Calculated properties

According to DFT-LDA, Al3N2P [P3m1] (+3% shear strain between [0001] and [11-20]) has a theoretical band gap of 0.00 eV.
According to DD-RSH-CAM, interstitial P in α-Si3N4 [P31c] (remark: further charges may be stable) has a transition level above valence band (0/-1) of 4.16 eV, a transition level below conduction band (0/-1) of 3.13 eV, a transition level above valence band (-1/-3) of 5.63 eV and a transition level below conduction band (-1/-3) of 1.66 eV.
At the DFT (r2SCAN) level, Ga7AlP8 [F-43m] shows a powder d of 32.5 pm/V, a largest d with pump and harmonic polarised alike of 44.4 pm/V, a refractive index of 3.018 and a Miller ratio of 0.061 pm/V.
At the r²SCAN+D3(BJ) level, TiSe5 [Cmcm] (at 0.5 GPa) shows a longest distance from Se to its first shell of neighbours of 2.923 Å and a change in volume of -1.675 %.
At the DFT (r2SCAN) level, Sc4GeSe3 [I4/mmm] shows a phonon energy below which half of the resistivity at 77 K lies of 19 meV.
According to DFT (r2SCAN), LaAlTiO5 [C2/c] (remark: doubtful) has a hole mass (harmonic mean over directions) of 3.542 m_e.
According to HSE06 + spin-orbit coupling, hole carriers in Ba2HfSe4 [I4/mmm] has a highest power factor over relaxation time (300 K) of 20 ×10¹⁰ W/(m K² s), a highest power factor over relaxation time (600 K) of 44 ×10¹⁰ W/(m K² s) and a highest power factor over relaxation time (900 K) of 53 ×10¹⁰ W/(m K² s).
According to DFT (r2SCAN), La2ScGa2 [C2/m] has a bulk modulus of 50 GPa.
According to DFT (r2SCAN), ScB2C [Pbam] has a mean Bader charge (Sc) of 1.69 e, a mean Bader charge (B) of 0.43 e and a mean Bader charge (C) of -2.55 e.
At the r²SCAN+SOC level, HfRuN2 [Pmma] shows a volume of 10.7 Å³/atom.
At the r²SCAN+rVV10 level, Ag2MgSbS4 [I-4] shows a magnetisation of 0.053 T and a spin polarisation at Fermi level of 33 %.
According to DFT (r2SCAN), YCoS3 [Pnma] has an energy of formation of -1.39 eV/atom.
According to PET-OMAD-S (machine-learned potential), RbLiGa2S4 [I-4] (+3% biaxial strain in the (100) plane) (remark: without LO-TO splitting) has a top optical phonon of 355 cm-1.
At the PET-OMat-S (machine-learned potential) level, Cd substituting for Cu (next to 3 Al, 3 Co, 1 Cu and 4 Hf) in Hf2CoCu3Al2 [P3m1] (1 in 12) shows a substitution energy of 1.26 eV.
According to r²SCAN+rVV10, C6H5N3O [P21/c] has a field gradient Vzz (O) of -12.5 ×10²¹ V/m², a field gradient's asymmetry (O) of 0.76, a quadrupole coupling size (O) of 7.73 MHz and a highest NQR line (O) of 2.13 MHz.
At the HSEsol level, C10H14N4NiO10 [P-1] (at 2 GPa) (remark: doubtful) shows a hole mass (harmonic mean over directions) of 4.133 m_e.
At the hybrid DFT (HSE06) level, K3Ca2SbO6 [C2/m] shows a theoretical band gap of 4.51 eV.
At the EV93 level, a neutral Ga vacancy in GaAl3P4 [Pmm2] (under -0.75% of biaxial strain in the (100) plane ({110} on the underlying cubic axes), 32-atom cell) (remark: doubtful: the moment doesn't fit the electron count, so bands are partly filled on this k-mesh) shows a net spin moment of the cell of 1.894 μB and a largest spin moment on one atom of 0.190 μB.
At the r²SCAN shifted to the HSE06 gap level, Rb2Ga2O(OH)6 [Aea2] shows a refractive index at long wavelengths of 1.56, an electronic permittivity of 2.42, a refractive index at 589 nm of 1.57, a birefringence at long wavelengths of 0.010, a birefringence at 589 nm of 0.010 and a Abbe number of 59.
According to r²SCAN+rVV10, Rb5O2F [Cmcm] has a volume of 31.1 Å³/atom.
According to DFT (r2SCAN), RbZnP3O9 [R32] has a mean electronic permittivity of 2.27.
At the AM05 level, chalcopyrite CuInSe2 [I-42d] shows a volume of 25.0 Å³/atom. Measurements on it find a volume of 24.24 Å³/atom (diffraction).
At the hybrid DFT (HSE06) level, La2Rh4PdBi3 [P-4m2] shows an energy of formation of -0.74 eV/atom.
According to DFT (r2SCAN), Gd2Sn2O7 [Fd-3m] (at 300 K) has a median free path (heat carriers) of 82 nm, a median speed (heat carriers) of 3.3 km/s and a median lifetime (heat carriers) of 17 ps.